(010) orthorhombic TaIrSi surface [Pnma], t_film = 5.7 Å by r²SCAN → work function φ 4.74 eV
hexagonal ZrWGe2 [P-6m2] by PET-OMat-S (machine-learned potential) → lowest zone-centre optic mode frequency (negative when imaginary) 122.2 cm^-1
orthorhombic TaMoN2 [Imm2] by GGA-PBEsol → electronic density of states near the Fermi level (within about 0.2 eV) 0.339 states/eV per atom, mean magnitude of the group velocity on the Fermi surface 5.088 10⁵ m/s, shear modulus (VRH average) 224.0 GPa, Hill-averaged Young's modulus 558.6 GPa, Drude plasma energy ħω_p averaged over directions 4.912 eV, direction-averaged ρλ 10.89 10⁻¹⁶ Ω m²
orthorhombic BaYAgTe3 [Cmcm], gap: HSE06, wavelength: 589, thickness: 500 by r²SCAN with spin-orbit coupling, by independent particles and with the shift to HSE06's gap (remark: rough) → absorption coefficient α at λ = 589 nm (SOC included) 1.70 per μm
cubic Rb2SbCl6 [Fm-3m] by r²SCAN+rVV10 → density ρ 3.31 g/cm3, ΔE vs. competing phases -10 meV/atom, cohesive energy of the solid 3.02 eV atom⁻¹, DOS(EF) 0.39 per eV per atom
trigonal La2Ni3 [P-3m1] by GGA-PBE → volume 23.2 Å3/atom [experimental value: La2Ni3 (Cmce): volume 19.68 Å³/atom (diffraction)]
TiBH [R-3m] by r²SCAN → E_form -0.82 eV atom⁻¹
monoclinic Na3Sc3Zr2Se10 [Cm] by HSE → theoretical minimum direct band gap 1.17 eV
RhPo6Cl3 [R-3c] by HSE → theoretical minimum direct band gap 1.33 eV
PdCl2 [C2/m] by r²SCAN+rVV10 → density ρ 4.31 g/cm3, ΔE vs. competing phases 41 meV/atom, cohesive energy of the solid 3.03 eV atom⁻¹ [experimental value: PdCl2 (phase not stated): density 4 g/cm³ (291 K), cohesive energy 2.83 eV per atom (heats of formation)]
hexagonal KClO4 [P6222] by r²SCAN → density ρ 1.93 g/cm3, ΔE vs. competing phases 53 meV/atom, cohesive energy of the solid 2.96 eV atom⁻¹ [experimental value: KClO4 (orthorhombic, Pnma): density 2.52 g/cm³]
tetragonal KCuMnF6 [I-4m2] by r²SCAN → net spin moment 0.33 μ_B/atom
ZnTe, uniaxial strain ∥ [111]: +3% by GGA-PBEsol → lattice constant a 6.104 angstrom, density ρ 5.641 g/cm3, average distance from each atom to its closest neighbor 2.636 angstrom, distance from tellurium to the closest atom in its first coordination shell 2.636 angstrom, maximum first-shell Te–neighbour separation r_max 2.666 angstrom, strain averaged over the two transverse directions -0.543 % [experimental value: unstrained ZnTe (F-43m): a = 6.104 Å (300 K), density 5.636 g/cm³ (300 K)]
hexagonal Ca2PtAuAs2 [P-6m2], wavelength: 633, thickness: 10 by r²SCAN+rVV10 → metric chroma (C*) 6, flat-surface solar absorptance 54 %, light transmittance τv of a layer of thickness 10 nm under daylight illumination 39 %, hyperbolic bandwidth 0.43 eV, 633 nm reflectivity contrast between light polarizations 11 points
LiFePO5 [C2/m] by r²SCAN+U → net spin moment 0.00 μ_B/atom
CsInO [R3m] by r²SCAN+rVV10 (remark: without LO-TO splitting) → highest Γ-point phonon frequency 339 cm^-1
K2GeBr2Cl2 [Pbam] by HSE → theoretical minimum direct band gap 3.92 eV
tetragonal Sm2NiBi4 [P-4m2] by r²SCAN (remark: 4f levels left out) → theoretical bandgap energy 0.00 eV
tetragonal WGeSi [P4/nmm] by GGA-PBEsol → bulk elastic modulus 208 GPa
trigonal WPo3O9 [P-3] by r²SCAN+rVV10 → density ρ 9.04 g/cm3, ΔE vs. competing phases 85 meV/atom, cohesive energy of the solid 4.62 eV atom⁻¹
antifluorite Na2S [Fm-3m] by GGA-PBEsol → volume 23.0 Å3/atom [experimental value: volume 23.39 Å³/atom (diffraction)]
spinel CoCr2O4 [Fd-3m] by GGA-PBEsol → maximum atom-resolved spin moment 2.316 μ_B
trigonal SnC [P3m1] by GGA-PBE → volume 16.4 Å3/atom
double perovskite La2CoMnO6 [P21/c] by r²SCAN+U → volume 11.8 Å3/atom
KSbS2 [P21/c] by r²SCAN+rVV10 → volume 29.8 Å3/atom
monoclinic Ge5Si9 [C2], point defect v_Si× (site 2 of 5), calculated in a cell of 28 atoms by WC (remark: doubtful) → total magnetization of the cell 0.430 μ_B, maximum atom-resolved spin moment 0.071 μ_B
cubic Li3NbO4 [P-43m] by r²SCAN → E_form -2.58 eV atom⁻¹
tetragonal RbTlTe2 [I4/mcm] by r²SCAN → volume 38.0 Å3/atom
CuCo2O4 [Fd-3m] by GGA-PBE → density ρ 6.09 g/cm3, cohesive energy of the solid 4.68 eV atom⁻¹, DOS(EF) 0.78 per eV per atom
trigonal Sr2H3I [P-3m1] by r²SCAN+rVV10 → εs 10.5
tetragonal AgBaTeF [P4/nmm] by r²SCAN → density ρ 6.49 g/cm3, ΔE vs. competing phases -46 meV/atom, cohesive energy of the solid 4.21 eV atom⁻¹
orthorhombic ThUS3 [Pnma] by GGA-PBE → volume 22.5 Å3/atom